| Compound | Space group | Case | experimental value | Functional | Result |
|---|---|---|---|---|---|
| CsPO2S | P21/c | - | - | HSE06 | theoretical bandgap energy 5.62 eV |
| BaMn2P2 | I4/mmm | - | ordered moment 4.2 μB (ThCr2Si2-type tetragonal, powder, for Mn, neutron diffraction) | r2SCAN+rVV10 | maximum local magnetic moment 3.66 μ_B; Js 0.00 T; lowest energy among non-FM spin configurations, referenced to FM -504.3 meV per magnetic atom |
| Ti2Zr2SiGe | C2/m | 2 + 2 superlattice | - | PBEsol | mean nearest-neighbour (NN) distance of germanium for a coordination number of 9 2.755 Å; mean nearest-neighbour (NN) distance of silicon for a coordination number of 9 2.732 Å |
| ErOs2 | Fd-3m | - | - | r2SCAN | formation enthalpy -0.35 eV atom⁻¹ |
| Mg3BiAs | C2/m | - | - | PBEsol | volume 24.4 Å3/atom |
| TiAu2 | I4/mmm | - | - | PBE | formation enthalpy -0.45 eV atom⁻¹ |
| Cu2MoO4 | I41/amd | - | - | r2SCAN | density 0.88 g/cm^3; energy above the convex hull of competing phases 166 meV per atom; cohesive energy 4.79 eV atom⁻¹ |
| NaLiC2O4 | P1 | - | - | HSE06 | theoretical bandgap energy 5.29 eV |
| zincblende AlAs | F-43m | -1.5% (001) biaxial strain | unstrained AlAs (F-43m): electron mobility 294 cm²/(V s) (295 K, Hall mobility); unstrained AlAs (zincblende, F-43m): hole mobility 105 cm²/(V s) | PBEsol on HSE06 bands with spin–orbit coupling | directionally averaged electron mobility at 300 K 529.1 cm² V⁻¹ s⁻¹; electron mobility μn (avg. in strained plane, T = 300 K) 458.1 cm² V⁻¹ s⁻¹; out-of-plane electron mobility at 300 K under in-plane strain 671.1 cm² V⁻¹ s⁻¹; hole mobility at 300 K averaged over x, y and z 301.0 cm² V⁻¹ s⁻¹; average hole mobility in the strained plane at 300 K 337.0 cm² V⁻¹ s⁻¹; hole mobility μh normal to the plane of strain at 300 K 228.9 cm² V⁻¹ s⁻¹ |
| NaFeZr2F11 | C2/m | - | - | PBE | maximum local magnetic moment 3.40 μ_B; Js 0.00 T; lowest energy among non-FM spin configurations, referenced to FM -1 meV per magnetic atom |
| SrAl2TiO6 | P4/mmm | - | - | r2SCAN | orientationally averaged effective hole mass (harmonic average) 0.666 m_e |
| skutterudite Sn3Ir2Te3 | - | - | - | r2SCAN+rVV10 | theoretical bandgap energy 0.79 eV |